{"formula": "2H-YCuO2", "sg": "P63/mmc", "xc": "r²SCAN", "compliances at 0 K (S11 + S12) [1/TPa]": 5.07, "compliances at 0 K (S13) [1/TPa]": -1.63, "compliances at 0 K (S33) [1/TPa]": 4.57}
{"formula": "neodymium triformate (Nd(HCO2)3)", "sg": "R3m, rhombohedral", "case": "(11-20) surface, O termination above H, C and O", "xc": "r²SCAN", "surface energy [J/m2]": 0.3}
{"formula": "Heusler Ni2TiGa", "sg": "Fm-3m, cubic", "xc": "PBEsol", "volume [Å³/atom]": 12, "experiment": "volume = 12.71 Å³/atom (diffraction)"}
{"formula": "ordered InSb0.5As0.5", "sg": "P-4m2, tetragonal", "xc": "r2SCAN+rVV10", "rms displacement at 298 K (In, c) [Å]": 0.120, "rms displacement at 298 K (In, perpendicular to c) [Å]": 0.120, "rms displacement at 298 K (Sb, c) [Å]": 0.107, "rms displacement at 298 K (Sb, perpendicular to c) [Å]": 0.113, "rms displacement at 298 K (As, c) [Å]": 0.112, "rms displacement at 298 K (As, perpendicular to c) [Å]": 0.107}
{"formula": "Ca3Au14Bi", "sg": "P3m1, trigonal", "xc": "r²SCAN", "electrons per atom (filled shells, Au 5d)": 9.8, "band centre from the Fermi level (filled shells, Au 5d) [eV]": -4.51, "electrons per atom (filled shells, Bi 6s)": 1.9, "band centre from the Fermi level (filled shells, Bi 6s) [eV]": -10.85, "electrons per atom (filled shells, Bi 6p)": 3.9, "band centre from the Fermi level (filled shells, Bi 6p) [eV]": -2.71}
{"formula": "VCrNi8", "sg": "P4/m, tetragonal", "xc": "OFR2", "volume [Å³/atom]": 11}
{"formula": "Tl3NbO4", "sg": "Pmn21, orthorhombic", "xc": "an optimally tuned hybrid (PBE-based)", "tuned share of exact exchange at short range [%]": 19.9, "spread of the Wannier function that it's tuned on [Å²]": 3.51}
{"formula": "ordered Sn0.75Ge0.25O2", "sg": "Immm, orthorhombic", "case": "-1.6% equibiaxial strain in (001)", "xc": "PBEsol", "volume [Å³/atom]": 11}